DFT-r2SCAN predicts that FeCo2Ir9 (space group #123) has a volume of 13.6 Å³/atom.
r²SCAN+rVV10 predicts that Cs3KTl2Br6 (space group C2/m) has a volume of 40.9 Å³/atom.
PBEsol+D3(BJ) predicts that MgCu2F12 (space group #115) (2 GPa) has a volume of 11.9 Å³/atom.
CAM-B3LYP predicts that ordered GaP0.5As0.25Sb0.25 (space group #156) (+2% strain applied along the [1-100] axis) has a volume of 23.3 Å³/atom.
DFT-r2SCAN gives Sc3Ir3GaGe2 (space group P-62m) a volume of 16.4 Å³/atom.
DFT-r2SCAN gives VCu2 (space group Immm) a volume of 12.0 Å³/atom.
DFT-r2SCAN gives Ba8PtO2 (space group #12) a volume of 42.3 Å³/atom.
MACE-MPA-0 (a learned potential that was trained on PBE), at its own relaxed structure and not DFT's predicts that HoIr (space group #221) has a volume of 19.9 Å³/atom. As measured, it has a volume of 19.36 Å³/atom (diffraction).
r²SCAN+D3(BJ) predicts that LaYV2O8 (space group #119) has a volume of 14.1 Å³/atom.
DFT (LDA) predicts that Ti2Sn (space group #194) (+3% equibiaxial strain in (0001)) has a volume of 18.0 Å³/atom. When unstrained Ti2Sn (P63/mmc) is measured, the volume is 17.81 Å³/atom (diffraction).
vdW-DF3-opt2 gives AlBN2 (space group #26) a volume of 8.2 Å³/atom.
DFT-r2SCAN gives Cs2Ca2H2Cl3F (space group Cmme) a volume of 25.7 Å³/atom.